Calculated properties

Calculations on AsBiCa2Hg (space group Cmc21) with r²SCAN yield a ΔHf of -0.9 eV/atom. Calculations on Br2CaO4 (space group Fddd) with r²SCAN yield a mass per unit volume of 4.02 g/cc, an energy above the convex hull of competing phases of 221 meV atom⁻¹ and an E_coh of 3.09 eV/atom. Calculations on BaPd3Pt2 (space group P6/mmm) with GGA-PBEsol yield a net magnetic moment μ of 0.0 Bohr magnetons per atom. Calculations on Be (beryllium) (space group P63/mmc) (10 GPa) with MACE-MPA-0 (machine-learned potential) yield a lowest zone-centre optic mode frequency (negative when imaginary) of 507.3 cm^-1. Calculations on Mg4NO4Sc (space group I4/m) with r²SCAN yield a net magnetic moment μ of 0.0 Bohr magnetons per atom. Calculations on AgIn2Ti (space group P3m1) with GGA-PBEsol yield a lowest zone-centre optic mode frequency (negative when imaginary) of 25.70 cm^-1. With GGA-PBE, we obtain for a neutral zinc-site vacancy (V_Zn) in ZnO (zinc oxide) (36-site supercell) (remark: doubtful: the moment doesn't fit the electron count, so bands are partly filled on this k-mesh) a net spin magnetisation per cell of 1.76 μB and a largest atomic spin magnetic moment of 0.204 μB. With r²SCAN+U, we obtain for CoF4Li (space group Cmmm) a lowest zone-center optical phonon frequency of 73 cm^-1 and a maximum phonon frequency ω_max at the Gamma point (no NAC) of 569 cm^-1. Measurements on K2LiAlH6 (R-3m) find a density of 1.571 g/cm³. With r²SCAN, we obtain for K2LiAlH6 (space group Fm-3m) a mass per unit volume of 1.67 g/cc, an energy above the convex hull of competing phases of 7 meV atom⁻¹ and an E_coh of 2.45 eV/atom. With r²SCAN+U+rVV10, we obtain for CoCsFeO4 (space group I-4) a ΔHf of -1.4 eV/atom. Experiment gives MgSiO3 (Pbca) an electronic permittivity of 2.66 (along c, 60 K, polarised infrared reflectance). Experiment gives MgSiO3 (enstatite) a refractive index of 1.65 (approximate average index). Experiment gives MgSiO3 (enstatite, Pbca) a size of the birefringence of 0.01 (at 589 nm). With GGA-PBEsol, we obtain for MgSiO3 (magnesium metasilicate) (space group R32) a lowest zone-centre optic mode frequency (negative when imaginary) of 220.5 cm^-1, a mean electronic dielectric constant ε∞ of 3.263, a zero-frequency electronic refractive index (directional average) of 1.806 and a Δn (ne − no) of 0.010. Calculations on the (001) surface of CsTlF2 (space group P21/m) with r²SCAN+rVV10 yield a surface energy per unit area of 0.2 J/m^2. With r²SCAN, we obtain for F4IKO (space group P1) a mass per unit volume of 3.20 g/cc, an energy above the convex hull of competing phases of -37 meV atom⁻¹ and an E_coh of 3.08 eV/atom. With r²SCAN+rVV10, from the optical spectrum, we obtain for As2BaBe (space group I4/mmm) a plasma frequency of the conduction electrons of 3.88 eV. Experimentally, CoKO2 (tetragonal, P4/nmm) has a density of 3.65 g/cm³ (powder, directly measured, not X-ray density). Calculations on CoKO2 (space group R-3m) with r²SCAN+rVV10 yield a mass per unit volume of 4.97 g/cc, an energy above the convex hull of competing phases of 38 meV atom⁻¹ and an E_coh of 4.38 eV/atom. Calculations on O2TeTh2 (space group I4/mmm) with r²SCAN yield a volume of 21 Å3/atom. With r²SCAN, we obtain for B2 BePd (space group Pm-3m) a ΔHf of -0.6 eV/atom. Calculations on Ga2Zr (space group Imma) with r²SCAN yield a mass per unit volume of 7.33 g/cc and an electronic DOS g(EF) of 0.142 per eV per atom. Experiment gives CrB2 (P6/mmm) a density of 5.15 g/cm³. With r²SCAN, we obtain for CrB2 (space group P63/mmc) a mass per unit volume of 5.76 g/cc, an energy above the convex hull of competing phases of 471 meV atom⁻¹, an E_coh of 5.17 eV/atom and an electronic DOS g(EF) of 0.46 per eV per atom. Calculations on Cs3GaO6W (space group P2/m) with r²SCAN yield a net magnetic moment μ of 0.0 Bohr magnetons per atom. Calculations on C6Y (space group Pm-3m) with GGA-PBEsol yield a volume of 9 Å3/atom. With MACE-MPA-0+D3(BJ) (machine-learned potential), we obtain for an ultrathin sheet of Bi2Sb2Se3Te3 (space group Cm) (N = 2 layers) a cleaving energy of 0.4 J/m^2. Calculations on NO2Ti2 (space group P-3m1) with r²SCAN+rVV10 yield a mass per unit volume of 4.50 g/cc, an energy above the convex hull of competing phases of 142 meV atom⁻¹, an E_coh of 6.76 eV/atom and an electronic DOS g(EF) of 0.45 per eV per atom. With r²SCAN, we obtain for B2CaNi2Ru (space group P6/mmm) a mass per unit volume of 6.68 g/cc, an E_coh of 5.40 eV/atom and an electronic DOS g(EF) of 0.28 per eV per atom.